Formula & Space group & System & measured & Method & Remark & Result \\
\hline
GaIn$_2$P$_3$ & Imm2 & - & - & DFT (r2SCAN) & - & conduction-band density of states effective mass 0.10 m_e; valence-band DOS effective mass 0.65 m_e; ε$_s$ 12.4 \\
MgBaH$_4$ & Cmcm & - & - & r2SCAN+rVV10 & - & theoretical density 3.45 g/cm^3; E$_{compound}$ − E$_{competing}$ phases 6 meV atom⁻¹; crystal binding energy relative to isolated atoms 2.76 eV atom⁻¹ \\
CaC$_2$-I & I4/mmm & external pressure of 15 GPa & CaC2 (P-1) at ambient pressure: volume = 16.32 Å³/atom (diffraction) & RPBE & - & cell volume per atom 14 Å³/atom \\
InSbSe$_2$Te & R3m & - & - & HSE06@PBE & - & calculated E$_{gap}$ 0.5 eV \\
delafossite CuAlO2 & R-3m & gap: HSE06 & - & the Bethe-Salpeter equation (on r2SCAN's bands) & - & S$_1$ exciton binding energy (BSE) 0.515 eV; E(first bright exciton) − E(S$_1$) 0.000 meV; energy spacing from the lowest singlet exciton (S$_1$) to the first nondark one 0.000 meV; total oscillator strength of the lowest bright exciton 13.42 per nm³; lowest bright exciton oscillator strength for optimally polarised light 20.1 per nm³; E(S$_1$) − E(T$_1$) 140.5 meV \\
Cu$_2$SrO$_2$ & Fmmm & - & Cu2SrO2 (I41/amd): band gap = 3.2 eV (p-type) & DFT (r2SCAN) & - & calculated direct band gap 1.04 eV \\
V$_2$PbO$_6$ & C2/m & - & V2PbO6 (Pnma): band gap = 2.6 eV & hybrid DFT (HSE06) & - & calculated direct band gap 3.39 eV \\
GeAsSe & Pnna & sheet, 2 layers & - & hybrid DFT (HSE06) & - & calculated E$_g$^dir 2.555 eV \\
Cu$_3$PSe$_2$S$_2$ & Pmn2$_1$ & - & - & r2SCAN+rVV10 & - & E$_{form}$ -0.3 eV atom⁻¹ \\
infinite-layer CuSrO$_2$ & - & - & - & HSE06+D3 & - & cell volume per atom 13 Å³/atom \\
AlGa$_2$P$_2$As & P3m1 & - & - & DFT (PBEsol) & - & lowest optical phonon frequency at Γ (imaginary shown as negative) 66.69 cm^-1 \\
NiCuAl & P3m1 & - & - & EAM (force field) & doubtful: it relaxed to a cell whose proportions differ from the given one's by over 8% & bulk modulus K 67 GPa \\
Ba3TaVO8 & P-3 & - & - & hybrid DFT (HSE06) & - & calculated E$_{gap}$ 4.6 eV \\
In$_3$Te$_4$Cl & Cm & - & - & r2SCAN+rVV10 & - & net magnetization 0.0 μB/atom \\
BaReO3Cl3 & P21 & - & - & DFT (r2SCAN) & - & net magnetization 0.0 μB/atom \\
IrRhTiMg & F$\bar{4}$3m & - & - & linear response in r2SCAN & - & EPC constant λ calculated with r2SCAN 0.03 \\
Rh$_3$Te$_8$ & R$\bar{3}$ & - & - & DFT (r2SCAN) & - & theoretical density 8.02 g/cm^3; E$_{compound}$ − E$_{competing}$ phases -10 meV atom⁻¹; crystal binding energy relative to isolated atoms 3.53 eV atom⁻¹; total DOS at the Fermi energy 0.30 per eV per atom \\
InScN$_2$ & I$\bar{4}$2d & - & - & rev-vdW-DF2 & - & m$_h$* (harmonic average over directions) 1.664 m_e \\
In$_2$SnNi$_3$ & P$\bar{6}$m2 & - & - & DFT (PBEsol) & - & E$_{form}$ -0.3 eV atom⁻¹ \\
NaCl-type MgSe & - & external pressure of 1.5 GPa & MgSe (zinc blende, F-43m) at ambient pressure: band gap = 4.05 eV (300 K) & hybrid DFT (HSE06) & - & calculated E$_{gap}$ 2.7 eV \\
NaInSe2 & R-3m & -3.6% biaxial strain in the (0001) plane, other dimensions held & - & DFT (PBEsol) & - & average distance from each atom to its closest neighbor 2.763 Å; shortest bond length from Na to its first coordination sphere 2.915 Å; maximum distance from Na to its first-shell neighbors 2.915 Å \\
CdGeN$_2$ & R$\bar{3}$m & - & - & HSEsol & - & E$_{form}$ 0.3 eV atom⁻¹ \\
CdLi$_2$SiTe$_4$ & I$\bar{4}$ & sheared by +6.75% between the [100] and [001] axes & - & DFT (PBEsol) & doubtful: it includes the strain energy of another functional's geometry & total energy per atom referenced to zero strain 6.485 meV atom⁻¹ \\
Fe$_2$CaAsP & P4/mmm & - & - & DFT (r2SCAN) & - & rigidity modulus 31 GPa; E 81 GPa \\
La2Rh3Ge4 & Cmcm & - & - & a learned potential, Reuss's bound at 300 K, on a structure that the potential relaxed and DFT didn't & - & MLIP-predicted bulk modulus (Reuss average) at 300 K 123.5 GPa \\
AlSrSiH & P3m1 & under biaxial strain of -1.5% in the (0001) plane & - & DFT (PBEsol) & - & bulk modulus K 61 GPa \\
TaMoAs2I2 & Cm & sheet, 1 layer & - & PBE+D3(BJ) & - & cleavage energy E$_{cl}$ 0.9 J m⁻² \\
La2MnP2F2 & P-4m2 & - & - & DFT (r2SCAN) & - & E$_{form}$ -2.5 eV atom⁻¹ \\
HfTi$_2$CN$_2$ & I4mm & - & - & DFT (PBEsol) & - & lowest optical phonon frequency at Γ (imaginary shown as negative) 166.8 cm^-1; basal-plane resistivity due to electron-phonon scattering at 300 K 15.41 μΩ cm; c-axis electron-phonon resistivity at 300 K 29.19 μΩ cm; EPC constant λ 0.488; electron mean free path (EMFP) at 300 K 5.918 nm \\
TaHf$_2$C$_3$ & P$\bar{3}$m1 & - & - & DFT (PBEsol) & - & lowest optical phonon frequency at Γ (imaginary shown as negative) 106.1 cm^-1; basal-plane resistivity due to electron-phonon scattering at 300 K 18.29 μΩ cm; c-axis electron-phonon resistivity at 300 K 16.69 μΩ cm; EPC constant λ 0.447; electron mean free path (EMFP) at 300 K 7.797 nm \\
CaHCl & P$\bar{6}$m2 & - & CaHCl (PbClF type, P4/nmm): density = 2.45 g/cm³ (298 K) & DFT (r2SCAN) & - & theoretical density 2.48 g/cm^3; E$_{compound}$ − E$_{competing}$ phases 81 meV atom⁻¹; crystal binding energy relative to isolated atoms 3.57 eV atom⁻¹ \\
Bi$_2$AuAc & I4/mmm & - & - & r2SCAN+rVV10 & - & net magnetization 0.0 μB/atom \\